Computed values

Task: estimate the HSE06 result for InSr3P3 [Pnma].
Answer: calculated minimum direct band gap 1.43 eV and calculated E_g (with SOC) 1.43 eV

Q: What does SevenNet-l3i5+D3(BJ) (machine-learned potential) give for tantalum(V) oxide (Ta2O5) [Pmmn] (under biaxial strain of +3% in the (001) plane)?
A: The atomic volume is 14.8 Å³/atom.
When unstrained Ta2O5 (Pmmm) is measured, the volume is 12.73 Å³/atom (diffraction).

Task: estimate the r2SCAN result for LaNiGa2 [Cmmm] (remark: metallic, and in good metals electrons carry most of the heat).
Answer: ratio of bulk modulus to shear modulus 1.86, speed of longitudinal sound waves 4.69 km/s, speed of sound (transverse waves) 2.62 km/s, average sound velocity 2.92 km/s, T_Debye 322 K and amorphous limit of the lattice thermal conductivity 0.76 W/mK
In experiments on LaNiGa2 (Cmcm), the Debye temperature is 294 K (polycrystal, calorimetric, C/T = γ + βT² fit just above Tc).

Task: estimate the PBEsol result for ZnAuZrSc [P4mm].
Answer: mean ρ_0 × λ over crystal directions 13.90 10⁻¹⁶ Ω m², (ρλ)_ab 12.47 10⁻¹⁶ Ω m², bulk resistivity × MFP, c direction 18.06 10⁻¹⁶ Ω m², Poisson's ratio (Hill) 0.383, longitudinal sound velocity v_l (polycrystalline) 4.109 km/s and transverse acoustic velocity v_T in polycrystalline form 1.791 km/s

Task: estimate the r2SCAN+rVV10 result for SnBa3Br2 [Immm].
Answer: per-atom electron population of the occupied Ba(5p) states 5.9, E_F-referenced center of mass of the occupied Ba 5p partial DOS -14.43 eV, per-atom electron population of the occupied Sn(5s) states 1.7, E_F-referenced center of mass of the occupied Sn 5s partial DOS -6.17 eV, per-atom electron population of the occupied Sn(5p) states 4.5 and E_F-referenced center of mass of the occupied Sn 5p partial DOS -0.74 eV

Q: What does r2SCAN give for In2NiBa6 [P21/c]?
A: The EFG tensor eigenvalue V_zz for Ni is -1.67 ×10²¹ V/m², the asymmetry parameter of the electric field gradient at Ni is 0.80, the magnitude of C_Q(Ni) is 6.54 MHz, the highest-frequency Ni NQR line is 3.60 MHz, the EFG tensor eigenvalue V_zz for In is -5.10 ×10²¹ V/m² and the asymmetry parameter of the electric field gradient at In is 0.34.

Task: estimate the HSE06 result for a (10-10) slab of wurtzite gallium(III) arsenide (terminated by GaAs over GaAs, from the bulk band edges).
Answer: surface ionization potential (IP) 5.20 eV
Measurements on GaAs (F-43m) find a surface ionisation energy of 5.5 eV (sum of gap and electron affinity).

Task: estimate the r2SCAN+rVV10 result for K3Gd(C2O4)3·3H2O [P-1].
Answer: C45 0.8 GPa, C46 4.0 GPa and C56 4.0 GPa

Q: What does r2SCAN+rVV10 give for amorphous carbon-hydrogen (95 at.% C and 5 at.% H, 3.389 g/cm3) (remark: a learned potential made the glass; the glass is under strong stress)?
A: The κ_min (Cahill-Pohl, 300 K) is 1.8 W/mK, the Cahill-Pohl minimum thermal conductivity at high temperature is 6.8 W/mK, the longitudinal wave velocity is 17.0 km/s and the v_T is 10.8 km/s.

Task: estimate the r2SCAN result for Ru2SrGe2 [Fddd].
Answer: formation energy per atom -0.55 eV atom⁻¹

Q: What does r2SCAN give for LaCuAu4Al2 [R-3m]?
A: The hyperbolic bandwidth is 0.00 eV and the mean ε2 over 800–2500 nm (interband only, no Drude term) is 43.

Q: What does r2SCAN give for CuRhLa4 [P21/m]?
A: The compression modulus is 36 GPa.

Q: What does r2SCAN give for Hf5Sc5Si6 [Amm2]?
A: The (ρλ)_max (worst transport axis) is 26.0 ×10⁻¹⁶ Ω m².

Task: estimate the r2SCAN result for Be4Te3Se [P-4m2].
Answer: m_e* in the ab plane 0.29 m₀ and electron effective mass m_e* along the c direction 1.3 m₀

Task: estimate the r2SCAN result for ScBiBa2O5 [Cmc21].
Answer: density-of-states mass of conduction electrons 2.0 m₀, effective conduction band density of states (300 K) 7.3e+19 cm^-3, energy separation to the next conduction band 0.00 eV, effective hole mass 6.9 m₀, density of states effective mass of holes 11 m₀ and N_V (300 K) 9.7e+20 cm^-3

Task: estimate the r2SCAN result for ZnPt3Y3 [Cmcm].
Answer: density of states at the Fermi energy 0.61 per eV per atom

Task: estimate the r2SCAN result for HfInF5 [P21/c].
Answer: mean In Bader volume 28.9 Å3, mean Hf Bader volume 9.2 Å3 and mean F Bader volume 13.3 Å3

Q: What does r2SCAN give for Mn4VSc [R3m]?
A: The Mn–Mn nearest-neighbor distance is 2.48 Å, the minimum Sc–Mn interatomic distance is 2.85 Å and the minimum V–Mn interatomic distance is 2.94 Å.

Q: What does HSE06 give for silver replacing tin in a sheet of tin(II) selenide (SnSe) (1 of 18 replaced)?
A: The calculated largest E_g near the Fermi energy is 1.116 eV and the calculated energy gap between occupied and unoccupied states is 0.000 eV.

Q: What does r2SCAN give for LaGeO3Cl [C2/m]?
A: The energy offset between the first and second valence bands is 0.02 eV.

Task: estimate the r2SCAN+rVV10 result for C6Cl10 [P21/c].
Answer: formation energy per atom -0.09 eV atom⁻¹

Q: What does r2SCAN+rVV10 give for SnTeSe4 [P2/m] (calculated at 600 K)?
A: The phonon thermal conductivity is 1.9 W/mK, the monoisotopic lattice thermal conductivity is 1.9 W/mK, the lattice thermal conductivity at a grain size of 100 nm is 1.5 W/mK, the lattice thermal diffusivity (D_lat) is 1.3 mm²/s, the C_V is 1.51 MJ/(m³ K) and the heat-capacity-weighted phonon–phonon linewidth in per cent of frequency is 6.2.

Q: What does r2SCAN+rVV10 give for Fm-3m YSb(100) grown on F-43m InP(110)?
A: The smallest cross-interface atomic separation is 2.55 Å and the interface dipole (ID) is -0.57 eV.

Q: What does r2SCAN give for BiIn4Pd15 [P4/mmm]?
A: The atomic volume is 16.2 Å³/atom.